First-principles data

Within DFT-HSE06, PbHg2S3 (Cc) (remark: doubtful: it relaxed to a cell whose proportions differ from the given one's by over 8%) is found to have a calculated bandgap energy of 2.00 eV.

Sn2WMoSe8 (P3m1) was studied in DFT-HSE06, where its calculated bandgap energy equals 0.00 eV.

Al<sub>2</sub>Ni<sub>9</sub>Ta (P4/mmm, tetragonal) was studied in DFT-r2SCAN, where its calculated bandgap energy equals 0.00 eV.

CrHfTe4 (P2/m) was studied in DFT-HSE06, where its calculated bandgap energy equals 0.00 eV.

Within DFT-HSE06, AuMgRh (Cm, monoclinic) is found to have a calculated bandgap energy of 0.00 eV.

Within DFT-HSE06, Li2HgHfF8 (I-4) is found to have a calculated bandgap energy of 6.07 eV.

RbSeTe (C2, monoclinic) was studied in r2SCAN+rVV10, where its calculated bandgap energy equals 0.77 eV.

C<sub>3</sub>HfTi<sub>2</sub> (Immm, orthorhombic) was studied in DFT-HSE06, where its calculated bandgap energy equals 0.00 eV.

NdScO3 (Pnma) (on the r2SCAN structure) was studied in r2SCAN with its own U and V (remark: 4f levels left out), where its calculated bandgap energy equals 5.56 eV. Experiment gives NdScO3 (Pnma) a band gap of 5.52 eV (film, ellipsometry).

N<sub>4</sub>Sn<sub>2</sub>Zr<sub>5</sub> (P-3m1, trigonal) was studied in DFT-r2SCAN, where its calculated bandgap energy equals 0.00 eV.

Within DFT-HSE06, AgTa2Se2S4 (C2/m) is found to have a calculated bandgap energy of 0.00 eV.

Within DFT-HSE06, Nb<sub>3</sub>Sb<sub>2</sub>Te<sub>5</sub> (I-43m, cubic) is found to have a calculated bandgap energy of 1.26 eV.

Within r2SCAN+rVV10, NaNpSSe (R3m, rhombohedral) is found to have a calculated bandgap energy of 0.78 eV.

NiRh<sub>2</sub>Ta (P4/mmm, tetragonal) was studied in HSE12s, where its calculated bandgap energy equals 0.00 eV.

CO (Pnma, orthorhombic) was studied in HSE06+D3, where its calculated bandgap energy equals 7.62 eV.

GeLi<sub>2</sub>S<sub>4</sub>Si (Pmn2<sub>1</sub>, orthorhombic) was studied in DFT-r2SCAN, where its calculated bandgap energy equals 2.00 eV.

Within DFT-HSE06, S<sub>4</sub>Sn<sub>3</sub>Sr (Pm, monoclinic) is found to have a calculated bandgap energy of 1.08 eV.

Within DFT-HSE06, NbSbP2O10 (P4mm) is found to have a calculated bandgap energy of 3.30 eV.

Within G0W0 with spin-orbit coupling, Br<sub>4</sub>Cl<sub>8</sub>K<sub>6</sub>Pd<sub>3</sub> (Amm2, orthorhombic) is found to have a calculated bandgap energy of 3.73 eV.

Ag<sub>2</sub>AlZn (Cm, monoclinic) was studied in DFT-r2SCAN, where its calculated bandgap energy equals 0.00 eV.

Within HSEsol, tetragonal rutile O<sub>2</sub>Sn is found to have a calculated bandgap energy of 3.07 eV. Measurements on it find a band gap of 3.5 eV (n-type electrode).

Within DFT-HSE06, Al<sub>2</sub>As<sub>7</sub>Ga<sub>3</sub>In<sub>2</sub> (R3m, rhombohedral) is found to have a calculated bandgap energy of 0.97 eV.

cubic Sr2Si (Fm-3m) was studied in DFT-r2SCAN, where its calculated bandgap energy equals 0.53 eV.

Within DFT-HSE06, As<sub>4</sub>Ca<sub>2</sub>HfZr (P2/m, monoclinic) (fixed Ca<sub>2</sub>HfZrP<sub>4</sub> cell) is found to have a calculated bandgap energy of 0.00 eV.

FeSe (P6<sub>3</sub>/mmc, hexagonal) was studied in DFT-HSE06 (remark: not the ground state), where its calculated bandgap energy equals 0.00 eV.

Within DFT-HSE06, AlCOY (P6<sub>3</sub>mc, hexagonal) is found to have a calculated bandgap energy of 2.22 eV.

Within DFT-r2SCAN, ScRhGa (Pnma) is found to have a calculated bandgap energy of 0.00 eV.

Within DFT-r2SCAN, FH<sub>2</sub>O<sub>2</sub>Y (P2<sub>1</sub>/m, monoclinic) is found to have a calculated bandgap energy of 5.30 eV.

The (100) surface of CoPt4Ni4 (I4/mmm) (15.8 Å film) was studied in r2SCAN+rVV10, where its calculated bandgap energy equals 0.00 eV.

Within SCAN, B<sub>3</sub>In<sub>2</sub>P<sub>5</sub> (Imm2, orthorhombic) is found to have a calculated bandgap energy of 0.00 eV.

CoFe<sub>3</sub>Mn (I4mm, tetragonal) was studied in DFT-HSE06, where its calculated bandgap energy equals 0.00 eV.

Cu<sub>2</sub>NpRb<sub>2</sub>Te<sub>4</sub> (C2/m, monoclinic) was studied in r2SCAN+rVV10, where its calculated bandgap energy equals 0.25 eV.